## Hf2CuAl in P4/mmm
r2SCAN results
minimum optical phonon frequency ω_min at the Γ point (imaginary modes negative): 86.50 cm^-1

## ordered Si0.5Ge0.25Sn0.25 in Pm
PET-MAD-S 1.6 (machine-learned potential) results
minimum optical phonon frequency ω_min at the Γ point (imaginary modes negative): 44.70 cm^-1

## Ag1 Ir1 W2 in Pmm2
r2SCAN results
minimum optical phonon frequency ω_min at the Γ point (imaginary modes negative): 81.63 cm^-1

## marcasite-type ruthenium diarsenide, (001)-plane biaxial strain: +2%, cell clamped out of plane
PBEsol results
minimum optical phonon frequency ω_min at the Γ point (imaginary modes negative): 124.1 cm^-1

## GaAl3As4 in P3m1
PBEsol results
minimum optical phonon frequency ω_min at the Γ point (imaginary modes negative): 52.92 cm^-1
orientation-averaged phonon thermal conductivity at 300 K: 36.50 W m⁻¹ K⁻¹
phonon thermal conductivity perpendicular to the c-axis at 300 K: 40.14 W m⁻¹ K⁻¹
c-axis lattice thermal conductivity at 300 K: 29.22 W m⁻¹ K⁻¹
Tr(κ_L)/3 at 300 K with zero isotopic mass variance: 36.77 W m⁻¹ K⁻¹

## γ-titanium monoaluminide in P4/mmm, pressure: 6 GPa
PBEsol results
minimum optical phonon frequency ω_min at the Γ point (imaginary modes negative): 289.0 cm^-1
basal-plane ρ_e-ph at 300 K: 15.12 uOhm cm
phonon contribution to the c-axis resistivity at 300 K: 28.00 uOhm cm
EPC constant λ: 0.430
electronic mean free path ℓ at 300 K: 5.454 nm
experimental value: TiAl (phase not stated) at ambient pressure: resistivity = 48.5 μΩ cm (fused sample)

## B2 N1 P1 in P-4m2
PET-MAD-S 1.6 (machine-learned potential) results
minimum optical phonon frequency ω_min at the Γ point (imaginary modes negative): 432.3 cm^-1

## Al3 As1 P2 in Imm2
LDA results
minimum optical phonon frequency ω_min at the Γ point (imaginary modes negative): 110.5 cm^-1

## L10 PtZn in P4/mmm, pressure: 2.5 GPa
LDA results
minimum optical phonon frequency ω_min at the Γ point (imaginary modes negative): 169.1 cm^-1

## cuprite (red copper oxide), +1.5% uniaxial strain parallel to [001]
PBEsol results
minimum optical phonon frequency ω_min at the Γ point (imaginary modes negative): 64.62 cm^-1

## TiB2 in P6/mmm, on the lattice of ZrB2
PBEsol results
minimum optical phonon frequency ω_min at the Γ point (imaginary modes negative): 332.6 cm^-1

## alpha-lithium aluminium oxide, -4.5% uniaxial strain parallel to [0001]
PET-OMat-S (machine-learned potential) results
minimum optical phonon frequency ω_min at the Γ point (imaginary modes negative): 294.4 cm^-1
orientation-averaged phonon thermal conductivity at 300 K: 24.98 W m⁻¹ K⁻¹
phonon thermal conductivity perpendicular to the c-axis at 300 K: 30.73 W m⁻¹ K⁻¹
c-axis lattice thermal conductivity at 300 K: 13.48 W m⁻¹ K⁻¹
Tr(κ_L)/3 at 300 K with zero isotopic mass variance: 26.09 W m⁻¹ K⁻¹
experimental value: unstrained LiAlO2 (P41212): thermal conductivity = 13.5 W/(m K) (300 K, experimental value quoted from Ortiz et al.)

## TiWAlC in P63mc
PBEsol results
minimum optical phonon frequency ω_min at the Γ point (imaginary modes negative): 70.73 cm^-1
basal-plane ρ_e-ph at 300 K: 16.37 uOhm cm
phonon contribution to the c-axis resistivity at 300 K: 68.99 uOhm cm
EPC constant λ: 0.320
electronic mean free path ℓ at 300 K: 7.492 nm

## AuCu3-type YSn3 in Pm-3m
r2SCAN results
minimum optical phonon frequency ω_min at the Γ point (imaginary modes negative): 62.64 cm^-1
EPC constant λ: 1.280
electronic mean free path ℓ at 300 K: 3.677 nm

## C1 O4 Zr1 in I41/amd
PBEsol results
minimum optical phonon frequency ω_min at the Γ point (imaginary modes negative): 118.4 cm^-1
average high-frequency dielectric constant: 4.562
directionally averaged linear coefficient of thermal expansion (CTE) at 300 K: 4.481 10⁻⁶/K
CTE perpendicular to c at 300 K: 5.553 10⁻⁶/K
linear expansion coefficient α_∥c at 300 K: 2.336 10⁻⁶/K
thermodynamic Grüneisen parameter γ_th at 300 K: 1.034

## BaPb2As2 in P-3m1
PBE results
minimum optical phonon frequency ω_min at the Γ point (imaginary modes negative): 50.94 cm^-1

## α-Ta2C in P-3m1
PET-MAD-S 1.6 (machine-learned potential) results
minimum optical phonon frequency ω_min at the Γ point (imaginary modes negative): 109.4 cm^-1

## Ge2 Mo1 Ti1 in P4mm
PET-MAD-S 1.6 (machine-learned potential) results
minimum optical phonon frequency ω_min at the Γ point (imaginary modes negative): 131.1 cm^-1

## C1 Mo2 N1 Ti4 in P-3m1
PBEsol results
minimum optical phonon frequency ω_min at the Γ point (imaginary modes negative): -50.64 cm^-1

## L1₁-ordered PtCu, +4.5% strain along the [0001] axis, no transverse cell relaxation
PBEsol results
minimum optical phonon frequency ω_min at the Γ point (imaginary modes negative): 94.67 cm^-1
basal-plane ρ_e-ph at 300 K: 3.414 uOhm cm
phonon contribution to the c-axis resistivity at 300 K: 5.130 uOhm cm
EPC constant λ: 0.169
electronic mean free path ℓ at 300 K: 22.92 nm

## C1 Hf1 N1 Ti1 in P3m1
SevenNet-l3i5 (machine-learned potential) results
minimum optical phonon frequency ω_min at the Γ point (imaginary modes negative): 186.6 cm^-1

## Ag1 Ir2 W1 in P4/mmm
PBEsol results
minimum optical phonon frequency ω_min at the Γ point (imaginary modes negative): 99.92 cm^-1
basal-plane ρ_e-ph at 300 K: 13.11 uOhm cm
phonon contribution to the c-axis resistivity at 300 K: 23.12 uOhm cm
EPC constant λ: 0.647
electronic mean free path ℓ at 300 K: 4.827 nm

## BeZn2S3 in P3m1
PBEsol results
minimum optical phonon frequency ω_min at the Γ point (imaginary modes negative): 66.09 cm^-1
average high-frequency dielectric constant: 5.811
orientation-averaged phonon thermal conductivity at 300 K: 23.22 W m⁻¹ K⁻¹
phonon thermal conductivity perpendicular to the c-axis at 300 K: 24.41 W m⁻¹ K⁻¹
c-axis lattice thermal conductivity at 300 K: 20.84 W m⁻¹ K⁻¹
Tr(κ_L)/3 at 300 K with zero isotopic mass variance: 24.54 W m⁻¹ K⁻¹

## K1 La1 Te2 in R-3m
PBEsol results
minimum optical phonon frequency ω_min at the Γ point (imaginary modes negative): 87.91 cm^-1
average high-frequency dielectric constant: 6.466
direction-averaged n(0): 2.543
extraordinary minus ordinary refractive index: -0.428

## rocksaline MgMoN2, +2% biaxial strain parallel to (0001)
PBEsol results
minimum optical phonon frequency ω_min at the Γ point (imaginary modes negative): 117.1 cm^-1
orientation-averaged phonon thermal conductivity at 300 K: 40.46 W m⁻¹ K⁻¹
phonon thermal conductivity perpendicular to the c-axis at 300 K: 49.48 W m⁻¹ K⁻¹
c-axis lattice thermal conductivity at 300 K: 22.41 W m⁻¹ K⁻¹
Tr(κ_L)/3 at 300 K with zero isotopic mass variance: 47.77 W m⁻¹ K⁻¹

## Al3SbAs2 in I-4m2
LDA results
minimum optical phonon frequency ω_min at the Γ point (imaginary modes negative): 69.46 cm^-1

## Al2 As2 In1 P1 in I-4m2
PBEsol results
minimum optical phonon frequency ω_min at the Γ point (imaginary modes negative): 62.17 cm^-1

## Co1 Ir2 Ti1 in P4mm
PET-OMat-S (machine-learned potential) results
minimum optical phonon frequency ω_min at the Γ point (imaginary modes negative): 94.71 cm^-1

## rutile-type silicon(IV) oxide
PBEsol results
minimum optical phonon frequency ω_min at the Γ point (imaginary modes negative): 216.4 cm^-1
orientation-averaged phonon thermal conductivity at 300 K: 79.16 W m⁻¹ K⁻¹
phonon thermal conductivity perpendicular to the c-axis at 300 K: 61.59 W m⁻¹ K⁻¹
c-axis lattice thermal conductivity at 300 K: 114.3 W m⁻¹ K⁻¹
Tr(κ_L)/3 at 300 K with zero isotopic mass variance: 80.86 W m⁻¹ K⁻¹
experimental value: thermal conductivity = 80 W/(m K) (single crystal, 295 K, time-domain thermoreflectance)

## Al3 Co1 Cu1 in P3m1
r2SCAN results
minimum optical phonon frequency ω_min at the Γ point (imaginary modes negative): 186.9 cm^-1

## B3 beryllium monosulfide, +1.5% uniaxial strain parallel to [111]
PBEsol results
minimum optical phonon frequency ω_min at the Γ point (imaginary modes negative): 561.1 cm^-1

## Al1 O6 Sc1 Y2 in R-3
MACE-MPA-0 (machine-learned potential) results
minimum optical phonon frequency ω_min at the Γ point (imaginary modes negative): 114.7 cm^-1